Calculations on n = 2 Ruddlesden–Popper Ti2Sr3O7 with HSE yield a calculated electronic band gap of 3.47 eV. In the lab, it shows a band gap of 3.14 eV (powder, UV-visible diffuse reflectance).

With r²SCAN, we obtain for BaSe2O5 (P2_1/c) a wavenumber of the most intense infrared band of 780 cm-1, an intensity of the strongest infrared line of 688 km/mol, a total intensity of the IR-active modes of 3779 km/mol and a highest polar longitudinal optical phonon frequency of 875 cm-1.

Calculations on BeNiP (F-43m) with r²SCAN yield a density of 4.87 g/cm³, a cohesive energy per atom of 4.39 eV atom⁻¹ and a density of states at the Fermi energy of 0.323 per eV per atom.

With r²SCAN, we obtain for Hf3YN4 (P6_3/mmc) a 1D u_rms(Y) at 0 K of 0.032 Å, a 1D u_rms(Hf) at 0 K of 0.027 Å and a 1D u_rms(N) at 0 K of 0.051 Å.

Calculations on Pm-3m TmAu(111) on I41/amd Mo2N(001) with r2SCAN+rVV10 yield a W_sep of 2.96 J/m^2, a minimum interfacial distance of 2.27 Å and a Φ(TmAu) − Φ(Mo2N) of -0.06 eV.

Calculations on BaZrO3 (100) contacted by Mo2B (211) with r2SCAN+rVV10 with HSE06 band edges (remark: this method failed a lab check: a barrier's change between two metals on one substrate) yield an electron Schottky barrier of 1.19 eV and a hole Schottky barrier of 3.49 eV.

Calculations on Pt6NiZr (C2/m) with r²SCAN yield a principal component of the electric field gradient at the zirconium site of 1.45 ×10²¹ V/m², an asymmetry parameter η of the Zr EFG tensor of 0.07, a magnitude of CQ(Zr) of 6.17 MHz, a position of the highest-frequency peak in the zirconium NQR spectrum of 1.85 MHz, a principal component of the electric field gradient at the nickel site of 6.55 ×10²¹ V/m² and an asymmetry parameter η of the Ni EFG tensor of 0.13.

With HSE, we obtain for Ti4CN2 (I4/mmm) a heat of formation of -1.43 eV atom⁻¹.